HSE06 gives barium cadmium tantalate (P-3m1, trigonal) a high-frequency relative permittivity of 4.16, a refractive index of 2.04, an optical birefringence of 0.021, a below-bandgap Fresnel reflectance of 0.117 and an αe of 26.7 Å³ per formula unit. r2SCAN+rVV10 with HSE06 band edges predicts that interstitial Au in zinc-blende InP (F-43m) (in the growth that favours it most) has an E_form at the VBM (q = +1) of 1.06 eV and an E_form at the VBM (q = 0) of 2.47 eV. r2SCAN shifted to the HSE06 gap predicts that Li₂V₂Se₃S (P3m1, trigonal) has a calculated absorption onset relative to the band gap of 0.14 eV, a direct absorption onset at α = 10 μm⁻¹ of 1.59 eV and a photovoltaic efficiency limit of a 0.5 μm film from direct optical transitions of 27.2 %. AFQMC on the volume (with the RPA's size correction) predicts that YBi(PO₄)₂ (I-4m2, tetragonal) has an AFQMC bulk modulus of 140 GPa, a V_AFQMC of 12.42 Å³/atom and an AFQMC volume correction of -0.9 %. r²SCAN gives SrPtAu (Imma, orthorhombic) a calculated Eg of 0.00 eV. r²SCAN predicts that ScTaRu (I4/mmm, tetragonal) has a ΔHf of -0.40 eV per atom. r2SCAN+rVV10 with HSE06 band edges gives a selenium vacancy in MgZnSe₂ (Pmc2₁, orthorhombic) (at (0, 0.17, 0.38), Wyckoff 2a) a number of unpaired electrons in the +2 charge state of 0.00, a number of unpaired electrons in the 0 charge state of 0.00 and a number of unpaired electrons in the -1 charge state of 1. GFN1-xTB (tight binding) gives Mo₂W₂S₇Te (P3m1, trigonal) (uniaxially strained by +0.8% along [11-20]) a hole effective mass (harmonic mean over directions) of 0.896 mₑ. RPA+ on r2SCAN's orbitals predicts that interstitial calcium (Caᵢ) diffusion in wurtzite gallium(III) nitride (+2 charge state) (remark: this method missed its lab check) has a ΔEm for migration in the (0 0 1) plane of 1.42 eV. r²SCAN gives ScHfGe4 (Amm2) an absorption cross section per unit volume of a small sphere in water from 400 to 700 nm of 13 μm²/μm³ and an absorption cross section per unit volume of a small sphere in water from 700 to 1350 nm of 3.8 μm²/μm³. PBEsol predicts that manganese tetraboride (Immm, orthorhombic) (biaxially strained by +1.5% in the (001) plane, cell otherwise fixed) has a D(E) averaged from about 0.2 eV below to about 0.2 eV above EF of 0.155 states/eV per atom, a spin polarization near the Fermi level of -16.14 %, a maximum local spin moment of 0.569 Bohr magnetons, a strain energy per atom of 5.824 meV/atom and an average in-plane stress (tensile positive) of 9.640 GPa. r²SCAN predicts that LuPt₂Si₂ (I4/mmm, tetragonal) has a density of 12.34 g/cm³, an energy above the convex hull of competing phases of 62 meV/atom, a cohesive energy (E_coh) of 6.02 eV per atom and a DOS at EF of 0.52 per eV per atom. HSE06+D3 gives AuTeI (P21/c) an a-axis length of 6.903 Å, a lattice parameter b of 7.438 Å, a lattice constant c of 7.348 Å and a β angle of 105.38 degrees. Experimentally, AuTeI (P21/c) has a = 7.313, b = 7.624, c = 7.255 Å (crystal structure determination, on the paper's own axes). PBEsol predicts that HfMoSn (I4/mmm, tetragonal) has a lowest zone-centre optic mode frequency (negative when imaginary) of 72.76 cm-1. HSE06 gives a random solid solution of Sc₀.₁₃₃Al₀.₈₆₇N (P6₃mc, hexagonal) a calculated Eg of 5.32 eV. r2SCAN+rVV10 gives Ag₃ReBr₇ (Cm, monoclinic) a Re spin moment magnitude (with SOC) of 1.77 Bohr magnetons. AM05 gives RhCuAs (F-43m) a mean atomic volume of 15.0 Å³/atom. r2SCAN+rVV10 shifted to the HSE06 gap predicts that CuPdCl₄ (P-1, triclinic) has a calculated absorption onset relative to the band gap of 0.17 eV, a direct absorption onset at α = 10 μm⁻¹ of 2.88 eV, an α_direct at λ = 589 nm of 0.00 per μm and a photovoltaic efficiency limit of a 0.5 μm film from direct optical transitions of 9.6 %. r²SCAN predicts that Mg14ZnIn (P4/mmm) has an absorption cross section per unit volume of a small sphere in water from 400 to 700 nm of 5.0 μm²/μm³ and an absorption cross section per unit volume of a small sphere in water from 700 to 1350 nm of 1.1 μm²/μm³. r2SCAN+rVV10 with HSE06 band edges predicts that B1 LiF (100) deposited on cubic CeO₂ (111) has a valence band step from CeO₂ to LiF of -2.47 eV and a conduction band step from CeO₂ to LiF of 5.90 eV. LDA gives copper indium telluride (R3m, rhombohedral) a D(E) averaged from about 0.2 eV below to about 0.2 eV above EF of 0.126 states/eV per atom. r²SCAN predicts that YNiIO₆ (P312, trigonal) has a hull distance of 0.0 meV/atom, a cohesive energy (E_coh) of 4.61 eV per atom, a density of 5.57 g/cm³ and a formation energy with SOC of -1.595 eV per atom. r2SCAN + SOC gives electron carriers in potassium arsenite (Pbcm, orthorhombic) a maximum PF/τ at 300 K of 20 ×10¹⁰ W/(m K² s), a maximum PF/τ at 600 K of 38 ×10¹⁰ W/(m K² s) and a maximum PF/τ at 900 K of 47 ×10¹⁰ W/(m K² s). r2SCAN+rVV10 predicts that amorphous Ge47Ag17Te31Se5 (remark: a learned potential made the glass; this method failed its lab check; its conductivities tend to be low) has a κAF at 100 K of 0.180 W/m·K, a κAF at 150 K of 0.191 W/m·K, a κAF at 200 K of 0.195 W/m·K, a κAF at 250 K of 0.197 W/m·K, a κAF at 400 K of 0.199 W/m·K and a κAF at 500 K of 0.200 W/m·K. HSE06 gives tin-site antimony in NASICON NaSn₂(PO₄)₃ (R-3c, rhombohedral) a (+1/−1) level relative to the valence band maximum of 3.49 eV and a (+1/−1) level's depth below the conduction band minimum of 1.87 eV. r2SCAN + SOC predicts that p-type conduction in strontium disilicide (P4₃32, cubic) (remark: The undoped crystal's own electrons and holes change the coefficient by 10 μV/K or more up to 10²⁰ per cm³ at 300 K, up to 10²⁰ at 600 K and up to 10²⁰ at 900 K, and the second set's often at heavier doping and lower temperature too. Those values hang on the overlap, and on giving electrons and holes the same relaxation time. r2SCAN can close a real gap. HSE06 gives these bands a gap of 0.05 eV) has a Seebeck coefficient at 300 K and a carrier concentration of 1e+18 cm⁻³ of 45 μV K⁻¹, a Seebeck coefficient at 300 K and a carrier concentration of 1e+19 cm⁻³ of 50 μV K⁻¹, a Seebeck coefficient at 300 K and a carrier concentration of 1e+20 cm⁻³ of 76 μV K⁻¹ and a Seebeck coefficient at 300 K and a carrier concentration of 1e+21 cm⁻³ of 28 μV K⁻¹. HSE06 predicts that SrLuCuS3 (Cmcm) has a calculated Eg of 2.26 eV. r²SCAN gives Ca4In5 (P63/mmc) an elastic modulus c11 of 69.6 GPa, an elastic modulus c12 of 23.0 GPa, an elastic modulus c13 of 21.1 GPa, an elastic modulus c33 of 54.0 GPa and an elastic modulus c44 of 8.0 GPa. r²SCAN gives AlB2-type manganese diboride a single-axis rms displacement u_rms (Mn, 298 K) of 0.062 Å and a single-axis rms displacement u_rms (B, 298 K) of 0.061 Å. r2SCAN with HSE06 band edges predicts that scandium-site magnesium in lithium scandate (I4₁/amd, tetragonal) (optimal growth conditions for forming the defect) (remark: further charges may be stable) has an E_form at the VBM (q = +1) of 1.48 eV, an E_form at the VBM (q = 0) of 1.31 eV and an E_form at the VBM (q = -1) of 2.21 eV. r²SCAN gives Sr₂AmRuO₆ (P2₁/c, monoclinic) an americium 6d occupation number per atom of 1.5, an occupied Am 6d band center relative to the Fermi level of -4.45 eV, an americium 5f occupation number per atom of 6.1, an occupied Am 5f band center relative to the Fermi level of -1.48 eV, a ruthenium 4d occupation number per atom of 5.8 and an occupied Ru 4d band center relative to the Fermi level of -4.13 eV. r2SCANh predicts that monoclinic bismuth(III) oxide has a calculated Eg of 3.47 eV. As measured, it has a band gap of 2.84 eV (α, powder).